We ran r2SCAN on platinum tin silicide (Pt2SnSi) [Pmmn] and found that its imaginary part of the dielectric constant due to interband transitions at 3 eV is 8.6 and its imaginary part of the dielectric constant due to interband transitions at 5 eV is 9.0.
When cubic TaKO3 (+3.6% shear strain between [001] and [110]) is calculated with PBEsol (remark: without LO-TO splitting), the highest-frequency Γ mode without LO–TO splitting is 544 cm⁻¹. As measured, unstrained TaKO3 (Pm-3m) has a highest zone-centre phonon of 546 cm⁻¹ (single crystal, 300 K, hyper-Raman scattering).
When ZrP2Se6 [R3] is calculated with r2SCAN+rVV10, the G is 13 GPa and the Young modulus is 30 GPa.
We ran HSE06 on BaZnC2O6 [R-3c] and found that its magnetization M is 0.00 μB per atom.
When TiSe2I2 [P-1] is calculated with r2SCAN+rVV10, the volume is 30.0 Å³/atom.
We ran r2SCAN+D3(BJ) on the (100) surface of MgCd4Se5 [I-4] (4.8 Å film) and found that its computed energy gap is 1.89 eV.
We ran HSE06 on the (001) surface of BiIn2GaS6 [P21/m] (ending in S over S and Bi, from the bulk band edges) and found that its E_vac − E_CBM is 3.92 eV.
When cubic Ca2Ge is calculated with r2SCAN, the volume is 30.7 Å³/atom. Measurements on Ca2Ge (P63mc) find a volume of 31.39 Å³/atom (diffraction).
We ran HSE06 on Y2CTe [R-3m] (temperature: 300) (remark: without scattering by electrons; metallic, and in good metals electrons carry most of the heat; the lattice part leaves out scattering by electrons, so may be too high) and found that its κ_ph at 300 K along the most thermally conductive direction, from the BTE at the HSE06 level is 7.14 W m⁻¹ K⁻¹, its orientation-averaged phonon thermal conductivity at 300 K excluding phonon-isotope scattering (BTE with the HSE06 hybrid functional) is 6.01 W m⁻¹ K⁻¹, its HSE06 lattice thermal conductivity in the a direction at 300 K from the phonon BTE is 5.30 W m⁻¹ K⁻¹, its HSE06-BTE κ_l ∥ b at 300 K is 5.30 W m⁻¹ K⁻¹ and its c-axis κ_l at T = 300 K obtained by solving the BTE at the HSE06 level is 7.14 W m⁻¹ K⁻¹.
We ran SOGGA on a film with its surfaces parallel to the (110) planes of Co3Pt2Al intermetallic (about 8 Å thick ({110} on the underlying tetragonal axes), with Ti for the outermost Al) and found that its workfunction is 4.76 eV.
We ran r2SCAN on barium yttrium oxide (Ba2Y2O5) [C2/m] (-4.5% uniaxial strain along [100]) and found that its lowest zone-center optical phonon frequency (negative if imaginary) is 86.67 cm⁻¹, its ⟨ε_∞⟩ is 3.952 and its zero-frequency electronic refractive index (directional average) is 1.988.
We ran PBEsol on copper indium sulfide (CuInS2) [R3m] and found that its lowest zone-center optical phonon frequency (negative if imaginary) is 43.45 cm⁻¹, its mean κ_lat (T = 300 K) is 5.008 W m⁻¹ K⁻¹, its lattice thermal conductivity perpendicular to the c axis at 300 K is 6.073 W m⁻¹ K⁻¹ and its average lattice thermal conductivity of the isotopically pure crystal at 300 K is 5.038 W m⁻¹ K⁻¹. As measured, CuInS2 (chalcopyrite, I-42d) has a thermal conductivity of 0.037 W/(cm K).